DFT results

Calculations on Hg2SeO2F2 (P2/c, #13) with HSE06 yield a calculated band gap of 4.43 eV.

Calculations on La2YbS4 (I-42d, #122) with HSE06 yield a calculated band gap of 1.73 eV.

With HSE06, we obtain for CaMg5P4 (P-3m1, #164) a calculated band gap of 1.95 eV.

With GW (G0W0 from PBE), we obtain for zinc-blende ZnS (F-43m, #216) a calculated band gap of 3.37 eV. Experiment gives it a band gap of 3.7 eV (sphalerite, 0 K).

Calculations on Rb2Mg3GeP4 (C222, #21) with HSE06 yield a calculated band gap of 1.64 eV.

Calculations on Ba4TeS3 (Pm-3m) with GW (G0W0 from PBE) yield a calculated band gap of 2.92 eV.

Calculations on Gd2Y3P4 (R-3m, #166) with r2SCAN+rVV10 yield a calculated band gap of 0.00 eV.

Calculations on A15 Mo3Ga with r2SCAN+SOC yield a calculated band gap of 0.00 eV. When it is measured, the band gap is 0 eV (A15, a metal, no gap).

With r²SCAN, we obtain for BaPd2Ge2 (I4/mmm, #139) a calculated band gap of 0.00 eV.

With QSGW, we obtain for Sc2GeBr2 (R-3m, #166) a calculated band gap of 0.61 eV.

Calculations on CuPt-ordered GaAlAs2 (R3m) with HSE06@PBE yield a calculated band gap of 1.34 eV.

Calculations on KVBr6 (Pa-3, #205) with HSE06 yield a calculated band gap of 1.30 eV.

Calculations on ordered In0.5Ga0.5N (P3m1, #156) (-1.2% isotropic strain within the (0001) plane) with HSE06@PBE yield a calculated band gap of 1.37 eV. Experimentally, In0.5Ga0.5N (alloy, wurtzite, P63mc) has a band gap of 1.75 eV (film, 295 K, optical absorption).

With r2SCAN+rVV10, we obtain for LiGaPo2 (Pna21) a calculated band gap of 1.16 eV.

With PBE, we obtain for LaCo2P2 (I4/mmm, #139) (keeping the LaRu2P2 lattice) a calculated band gap of 0.00 eV. In experiments on unstrained LaCo2P2 (I4/mmm), the band gap is 0 eV (a metal, no gap).

Calculations on MgRh2O4 (Fd-3m) (on the lattice of MgAl2O4) with HSE06@PBE yield a calculated band gap of 3.23 eV.